{"formula": "tetragonal Ti3MoIn2", "sg": "P4/mmm, #123", "xc": "DFT-PBEsol", "remark": "without LO-TO splitting", "highest zone-center phonon [cm-1]": 302}
{"formula": "rhombohedral Y2PbSnO6", "sg": "R-3, #148", "xc": "DFT-PBEsol", "remark": "without LO-TO splitting", "highest zone-center phonon [cm-1]": 621}
{"formula": "trigonal strontium zinc oxide", "sg": "P3121, #152", "xc": "DFT (r2SCAN)", "remark": "without LO-TO splitting", "highest zone-center phonon [cm-1]": 642}
{"formula": "monoclinic InZrF5", "sg": "P21/c, #14", "xc": "DFT (r2SCAN)", "remark": "without LO-TO splitting", "highest zone-center phonon [cm-1]": 621}
{"formula": "tetragonal TaPt2", "sg": "I4/mmm, #139", "xc": "MACE-MPA-0 (machine-learned potential)", "remark": "without LO-TO splitting", "highest zone-center phonon [cm-1]": 168}
{"formula": "hexagonal La2Si3O9", "sg": "P63/m, #176", "xc": "r2SCAN0", "remark": "without LO-TO splitting", "highest zone-center phonon [cm-1]": 1109}
{"formula": "tetragonal BaAg6Se4", "sg": "I4/mmm, #139", "xc": "DFT (r2SCAN)", "remark": "has imaginary modes; without LO-TO splitting", "highest zone-center phonon [cm-1]": 169}
{"formula": "rhombohedral Zr2CAs", "sg": "R3m, #160", "xc": "PET-MAD-S 1.6 (machine-learned potential)", "remark": "without LO-TO splitting", "highest zone-center phonon [cm-1]": 498}
{"formula": "orthorhombic Mg3Se2Te", "sg": "Imm2, #44", "xc": "DFT (r2SCAN)", "remark": "without LO-TO splitting", "highest zone-center phonon [cm-1]": 294}
{"formula": "Y2Be2SiO7", "sg": "P-421m", "xc": "DFT (r2SCAN)", "remark": "without LO-TO splitting", "highest zone-center phonon [cm-1]": 1023}
{"formula": "cubic nickel disilicide", "sg": "Fm-3m, #225", "case": "ε_biax = +0.75% in the (110) plane", "xc": "DFT (LDA)", "remark": "without LO-TO splitting", "highest zone-center phonon [cm-1]": 344}
{"formula": "monoclinic phosphorus", "sg": "P2/m, #10", "experiment": "P (orthorhombic A17 black phosphorus, Cmce): highest zone-centre phonon = 467 cm⁻¹ (Raman)", "xc": "r2SCAN+rVV10", "remark": "without LO-TO splitting", "highest zone-center phonon [cm-1]": 474}
{"formula": "tetragonal ZnSnBi2", "sg": "I-42d, #122", "case": "+0.75% strain applied along the [001] axis", "xc": "DFT (r2SCAN)", "remark": "without LO-TO splitting", "highest zone-center phonon [cm-1]": 169}
{"formula": "orthorhombic BeZn3Se2Te2", "sg": "Pmm2, #25", "case": "P = 1.5 GPa", "xc": "DFT-PBEsol", "remark": "without LO-TO splitting", "highest zone-center phonon [cm-1]": 488}
{"formula": "Al5AsSb4", "sg": "R3m", "case": "at 1.5 GPa", "xc": "DFT-PBEsol", "remark": "without LO-TO splitting", "highest zone-center phonon [cm-1]": 363}
{"formula": "tetragonal KLaNb2O6", "sg": "I-42m, #121", "xc": "MACE-MPA-0 (machine-learned potential)", "remark": "without LO-TO splitting", "highest zone-center phonon [cm-1]": 632}
{"formula": "rhombohedral Gd2Rh3Al", "sg": "R-3m, #166", "xc": "DFT-PBEsol", "remark": "without LO-TO splitting", "highest zone-center phonon [cm-1]": 379}
{"formula": "MgRuPdIn", "sg": "F-43m", "case": "-2.4% biaxial strain in the (111) plane", "xc": "hybrid DFT (HSE06)", "remark": "without LO-TO splitting", "highest zone-center phonon [cm-1]": 306}
{"formula": "monoclinic Ca2SbN3", "sg": "C2/c, #15", "xc": "PET-OMat-S+D3(BJ) (machine-learned potential)", "remark": "without LO-TO splitting", "highest zone-center phonon [cm-1]": 651}
{"formula": "orthorhombic sodium perchlorate", "sg": "Cmcm, #63", "xc": "DFT (r2SCAN)", "remark": "without LO-TO splitting", "highest zone-center phonon [cm-1]": 1161}
{"formula": "triclinic C10H12O8", "sg": "P-1, #2", "xc": "rVV10", "remark": "without LO-TO splitting", "highest zone-center phonon [cm-1]": 3125}
{"formula": "BeO", "sg": "P63/m", "case": "at 4.5 GPa", "experiment": "BeO (bromellite, P63mc) at ambient pressure: highest zone-centre phonon = 1097 cm⁻¹ (Raman)", "xc": "DFT-PBEsol", "remark": "without LO-TO splitting", "highest zone-center phonon [cm-1]": 1074}
{"formula": "Cu2HgO4", "sg": "I41/amd", "xc": "DFT-PBEsol", "remark": "without LO-TO splitting", "highest zone-center phonon [cm-1]": 633}
{"formula": "monoclinic Ag2ZnSiS3Se", "sg": "Cm, #8", "xc": "DFT-PBEsol", "remark": "without LO-TO splitting", "highest zone-center phonon [cm-1]": 491}
{"formula": "tetragonal Tl5Te2Cl", "sg": "I4/mcm, #140", "xc": "r2SCAN+rVV10", "remark": "has imaginary modes; without LO-TO splitting", "highest zone-center phonon [cm-1]": 138}
{"formula": "rhombohedral NiFeO3", "sg": "R3, #146", "xc": "r2SCAN+U", "remark": "without LO-TO splitting", "highest zone-center phonon [cm-1]": 615}
{"formula": "KRbLaYTe4", "sg": "P2/m", "xc": "PET-OMat-S (machine-learned potential)", "remark": "without LO-TO splitting", "highest zone-center phonon [cm-1]": 157}
{"formula": "monoclinic Cs2Nb3O5Cl7", "sg": "C2/c, #15", "xc": "r2SCAN+rVV10", "remark": "without LO-TO splitting", "highest zone-center phonon [cm-1]": 935}
{"formula": "scheelite-type SrZnF4", "xc": "DFT (r2SCAN)", "remark": "without LO-TO splitting", "highest zone-center phonon [cm-1]": 479}
{"formula": "monoclinic lithium hydrogen selenide", "sg": "Cc, #9", "case": "uniaxial strain ∥ [001]: +1.6%, transverse dimensions constant", "xc": "PET-OMat-S (machine-learned potential)", "remark": "doubtful: a control may not isolate what it is meant to, or may not be quite as described; without LO-TO splitting", "highest zone-center phonon [cm-1]": 2302}
{"formula": "cubic NbRh3", "sg": "Pm-3m, #221", "xc": "PET-OMat-S (machine-learned potential)", "remark": "without LO-TO splitting", "highest zone-center phonon [cm-1]": 206}
{"formula": "orthorhombic Zn2PdO4", "sg": "Imma, #74", "xc": "DFT (r2SCAN)", "remark": "without LO-TO splitting", "highest zone-center phonon [cm-1]": 631}